Computed values

| Crystal | Space group | System | Functional | Remark | Result | experiment |
|---|---|---|---|---|---|---|
| NiPtSbO6 | P42nm | - | r2SCAN+U | - | density of states at the Fermi level with spin-orbit coupling 0.22 per eV per atom | - |
| LaCu3Al2 | Cmmm | - | r2SCAN | - | elastic stiffness C11 175 GPa; elastic stiffness C12 72.7 GPa; elastic stiffness C13 53.4 GPa; elastic stiffness C22 149 GPa; elastic stiffness C23 74.4 GPa; elastic stiffness C33 194 GPa | - |
| Mn3O4F2 | P-1 | - | r2SCAN+U | - | 3d orbital population per Mn atom (occupied states) 4.8; VBM-referenced center of mass of the occupied Mn 3d partial DOS -3.64 eV; 2p orbital population per O atom (occupied states) 5.0; VBM-referenced center of mass of the occupied O 2p partial DOS -3.02 eV; 2p orbital population per F atom (occupied states) 5.7; VBM-referenced center of mass of the occupied F 2p partial DOS -4.75 eV | - |
| Pb2Ca6N | No. 225 | - | r2SCAN | - | magnetization 0.047 T | - |
| Mg2Si | Fm-3m | - | r2SCAN | without LO-TO splitting | maximum zone-center phonon frequency (no LO-TO splitting) 285 cm^-1 | highest zone-centre phonon = 267 cm⁻¹ (at 300 K) |
| Cu3AsTe4 | No. 31 | Pb substituting for As, 1 of 4 replaced | r2SCAN | - | electronic density of states near the Fermi level (within about 0.4 eV) 0.417 states/eV per atom | - |
| MoTl2RbF6 | No. 14 | - | r2SCAN+U | - | valence band effective density of states N_v at 300 K 1.4e+21 per cm³; valence-band separation E_v1 − E_v2 within the VBM spin channel 0.00 eV; energy separation between the spin-up and spin-down valence-band maxima 1.79 eV | - |
| CsCrS2O8 | No. 147 | - | r2SCAN+SOC | - | orbital moment of Cr for c-axis magnetisation -0.029 μ_B; Cr orbital moment for magnetization along the a axis -0.028 μ_B | - |